At the GGA-PBEsol level, cassiterite (tin dioxide) (under biaxial strain of -1.5% in the (001) plane, other dimensions fixed) shows an electron effective mass of 0.19 m_0. In experiments on unstrained SnO2 (P42/mnm), the electron mass is 0.3 m_e (density-of-states).

According to PBEsol+D3, AlAsBN [#160] has a lowest zone-centre optic mode frequency (negative when imaginary) of 152.0 1/cm.

According to GGA-PBEsol, zinc-blende aluminum antimonide has an elastic stiffness coefficient c$_{44}$ of 37.21 GPa, an isotropic Poisson ratio (VRH) of 0.270, a Vickers hardness predicted by an empirical model of 4.404 GPa, a polycrystalline P-wave velocity of 4.675 km/s, a polycrystalline shear wave velocity of 2.624 km/s and a Debye temperature derived from elastic moduli of 282.5 K. Experiment gives it a C44 of 41 GPa, a Poisson's ratio of 0.26 (polycrystal, 298 K), a microindentation hardness of 400 kgf/mm², or 3.92 GPa (sphalerite, 50 g load), a longitudinal speed of sound of 4.91 km/s, a transverse speed of sound of 2.84 km/s and a Debye temperature of 292 K (referred to 0 K).

At the DFT (r2SCAN) level, FeMnO$_{2}$ [#12] (start: r²SCAN) shows an E$_{g}$ (r2SCAN starting point of G0W0) of 0.50 eV.

According to PET-OMAD-S (machine-learned potential), CNNaO [#160] has a cell volume per atom of 14 Å3/atom. As measured, it has a volume of 13.93 Å³/atom (diffraction).

According to GGA-PBEsol, GaN$_{3}$ScY [#156] has an E$_{form}$ of -1.3 eV/atom.

At the GGA-PBE level, AlGaInP$_{3}$ [#156] (+0.8% strain applied along the [0001] axis) shows an electron effective mass of 0.12 m_0.

At the r2SCAN+rVV10 level, zirconium nitride fluoride (ZrNF) [#166] shows an E$_{form}$ of -2.9 eV/atom.

According to GGA-PBEsol, AlKSi [#216] (remark: without LO-TO splitting) has a highest Γ-point phonon frequency of 303 1/cm.

According to VASP (PBEsol), a Σ5(310) Ni boundary containing Nb solute has a work of separation per unit area of 5.02 J m-2, an energy of segregation of -1.33 eV per solute, a Rice–Wang embrittling potency of -0.963 eV per solute and a segregation energy of the most weakly bound solute of -1.33 eV.

According to GGA-PBEsol, BaCaTi<sub>2</sub>O<sub>6</sub> [P4/mmm] ((001) in-plane biaxial strain of +1.5%, no out-of-plane cell relaxation) has a lowest zone-centre optic mode frequency (negative when imaginary) of -200.2 1/cm.

At the PBEsol+DMFT at 600 K with no U on the anions level, pyrochlore Lu$_{2}$O$_{7}$V$_{2}$ [#227] (double counting: following, kelvin: 600) shows a proportion of states on the magnetic ions at the poorer edge of the DMFT band gap, defined as 0 if the gap is absent or set by a broad band of 81 %.

At the PBE+D3 level, O$_{8}$PbSn$_{3}$ [#71] shows a cell volume per atom of 13 Å3/atom.

According to LDA, InScSe2 [I4/mcm] has a lattice constant a of 7.676 Å, a cell parameter along the c axis of 6.785 Å, a density ρ of 5.278 g/cm^3 and an average distance from each atom to its closest neighbor of 2.745 Å.

According to r2SCAN+rVV10, PbTa$_{2}$Te$_{4}$ [#166] has a free-carrier plasma frequency along the direction where it is highest of 3.62 eV and a mean in-plane plasma energy ħω_p of 3.62 eV.

According to Boltzmann equation in PET-OMat, on a structure that the potential relaxed and DFT didn't, dysprosium oxytelluride (Dy$_{2}$O$_{2}$Te) [#139] (temperature: 300) has a coherence fraction κ$_{C}$/κ$_{L}$ at 300 K (MLIP, BTE) of 2 %, a 4ph share of the total scattering rate of heat-carrying phonons at 300 K (phonon BTE with an ML potential) of 7 % and a MLIP-BTE mean free path Λ$_{50}$ at 50% thermal conductivity accumulation at 300 K of 16.7 nm.

According to r²SCAN, the (0001) facet of PPdPr [#194] has a surface energy of 1.5 J m-2.

According to r²SCAN, Al$_{3}$GaO$_{6}$ [#33] (non-spin-polarized) has an E$_{form}$ of -3.0 eV/atom.

At the GGA-PBE level, MoAl [P4/nmm] shows an E$_{form}$ of -0.2 eV/atom.

According to PBEsol+DMFT at 600 K, paramagnetic, wurtzite manganese(II) oxide (double counting: following, kelvin: 600) has a DMFT-calculated electronic gap of the paramagnet of 2.3 eV, a largest long-lived local moment of the paramagnet along a single axis from dynamical mean-field theory of 4.8 μ_B and a largest unscreened (instantaneous) local moment along one axis within DMFT of 4.83 μ_B. Experimentally, MnO (manganosite, Fm-3m) has a band gap of 3.6 eV.

According to GGA-PBE, B$_{2}$BaF$_{6}$O [#15] has a density ρ of 3.15 g/cm^3 and a cohesive energy of 5.60 eV/atom.

According to PET-OMat-S (machine-learned potential), ReW [#221] has a cell volume per atom of 16 Å3/atom.

At the MACE-MPA-0+D3(BJ) (machine-learned potential) level, orthorhombic silicon disulfide (+1.2% equibiaxial strain in (100)) shows a cell volume per atom of 25 Å3/atom. As measured, unstrained SiS2 (Ibam) has a volume of 24.65 Å³/atom (diffraction).

According to GGA-PBEsol, As$_{2}$GaIn$_{3}$P$_{2}$ [#38] has a lattice constant a of 4.159 Å, a unit-cell parameter b of 8.290 Å and a cell parameter along the c axis of 11.75 Å.